Heat capacity at 300 K, by material and method

B1 MgS
- expt.: 45.6 J/(mol K) (heat capacity, 298.15 K, evaluated compilation)
- calculated, LDA: 45.68 J/(K mol MgS)
- calculated, PBEsol: 45.98 J/(K mol MgS)
- calculated, r2SCAN: 45.9 J/(K mol MgS)

LiNO3 (R-3c)
- expt.: 83.3 J/(mol K) (heat capacity, 298 K)
- expt.: 80.12 J/(mol K) (heat capacity, 298.15 K)
- calculated, PET-OMAD, quasi-harmonic to first order, at constant pressure (on a structure that the potential relaxed and DFT didn't), by a learned potential: 84 J/(K mol LiNO3)

low cristobalite (SiO2)
- expt.: 44.21 J/(mol K) (heat capacity, α-cristobalite, 298 K)
- expt.: 45 J/(mol K) (heat capacity, low cristobalite, 298 K)
- calculated, PBEsol: 46.14 J/(K mol SiO2)

rock-salt NbC (Fm-3m)
- expt.: 36.23 J/(mol K) (heat capacity, single crystal, 298 K)
- expt.: 8.92 cal/(mol K) (heat capacity, 298 K)
- expt.: 8.88 cal/(mol K) (heat capacity, 298 K)
- expt.: 36.8 J/(mol K) (heat capacity, B1)
- calculated, LDA: 37.22 J/(K mol NbC)
- calculated, PBEsol: 37.42 J/(K mol NbC)
- calculated, r2SCAN: 38.4 J/(K mol NbC)

AlB2-type CrB2
- expt.: 53.64 J/(mol K) (heat capacity, 298.15 K)
- expt.: 52.5 J/(mol K) (heat capacity)
- calculated, r2SCAN, quasi-harmonic to first order, at constant pressure, with the electrons' part, if any: 48 J/(K mol CrB2)
- calculated, r2SCAN: 48 J/(K mol CrB2)

B1 NaF
- expt.: 11 cal/(mol K) (heat capacity, 298 K)
- expt.: 46.8 J/(mol K) (heat capacity, 298 K)
- calculated, r2SCAN, quasi-harmonic to first order, at constant pressure, with the electrons' part, if any: 46.8 J/(K mol NaF)
- calculated, LDA: 45.98 J/(K mol NaF)
- calculated, PBE: 47.76 J/(K mol NaF)

farringtonite Mg3(PO4)2 (P21/c)
- expt.: 213.47 J/(mol K) (heat capacity, 298 K)
- expt.: 50.934 cal/(mol K) (heat capacity, 298 K)
- expt.: 213.1 J/(mol K) (heat capacity, 298 K, Shomate fit to the JANAF calorimetric table)
- calculated, r2SCAN: 211.9 J/(K mol Mg3(PO4)2)

Li2B4O7 (I41cd)
- expt.: 183.05 J/(mol K) (heat capacity, single crystal, 298.15 K, drop calorimetry)
- calculated, r2SCAN, quasi-harmonic to first order, at constant pressure, with the electrons' part, if any: 172.9 J/(K mol Li2B4O7)
- calculated, PBEsol, quasi-harmonic to first order, at constant pressure, with the electrons' part, if any: 175.5 J/(K mol Li2B4O7)

TiFe (Pm-3m)
- expt.: 46.75 J/(mol K) (heat capacity, 298 K)
- calculated, PBEsol: 45.5 J/(K mol TiFe)
- calculated, r2SCAN, quasi-harmonic to first order, at constant pressure, with the electrons' part, if any: 44.8 J/(K mol TiFe)
- calculated, PET-OMAD-S (machine-learned potential): 45.6 J/(K mol TiFe)

fcc Rh
- expt.: 25.5 J/(mol K) (heat capacity, 293 K, listed as c_v)
- expt.: 5.98 cal/(mol K) (heat capacity, fcc, 298 K)
- expt.: 24.7 J/(mol K) (heat capacity, 273 to 373 K)
- expt.: 25.4 J/(mol K) (heat capacity, fcc, 273 K)
- calculated, PET-OMAD-S (machine-learned potential): 23.82 J/(K mol Rh)
- calculated, r2SCAN: 24.83 J/(K mol Rh)
- calculated, PBEsol: 24.69 J/(K mol Rh)

orthorhombic Cu2GeSe3 (Imm2)
- expt.: 148 J/(mol K) (heat capacity, 300 K)
- calculated, r2SCAN, quasi-harmonic to first order, at constant pressure, with the electrons' part, if any: 144.6 J/(K mol Cu2GeSe3)
- calculated, PET-OMAD-S (machine-learned potential): 143.3 J/(K mol Cu2GeSe3)
- calculated, PBEsol: 143.9 J/(K mol Cu2GeSe3)

two-layer pseudowollastonite (CaSiO3)
- expt.: 86.45 J/(mol K) (heat capacity, α, pseudowollastonite, 298 K)
- calculated, r2SCAN, quasi-harmonic to first order, at constant pressure, with the electrons' part, if any: 87.5 J/(K mol CaSiO3)

Cd2V2O7 (C2/m)
- expt.: 223 J/(mol K) (heat capacity, 320 K, differential scanning calorimetry)
- calculated, PBEsol: 210.5 J/(K mol Cd2V2O7)
- calculated, r2SCAN: 208.3 J/(K mol Cd2V2O7)

scheelite-type BaWO4 (I41/a)
- expt.: 133.8 J/(mol K) (heat capacity, 298 K)
- calculated, r2SCAN: 117.4 J/(K mol BaWO4)
- calculated, PBEsol: 118.2 J/(K mol BaWO4)
- calculated, PET-OMAD-S (machine-learned potential): 118.7 J/(K mol BaWO4)

ZrC (Fm-3m)
- expt.: 37.9 J/(mol K) (heat capacity, 298 K)
- calculated, a learned potential, quasi-harmonic to first order, at constant pressure, on a structure that the potential relaxed and DFT didn't: 37.4 J/(K mol ZrC)

NbAs (I41md)
- expt.: 46.08 J/(mol K) (heat capacity, Weyl semimetal phase, single crystal, 300 K, thermal relaxation calorimetry)
- calculated, PET-OMAD-S (machine-learned potential): 46.58 J/(K mol NbAs)
- calculated, PBEsol: 45.94 J/(K mol NbAs)
- calculated, r2SCAN: 46.16 J/(K mol NbAs)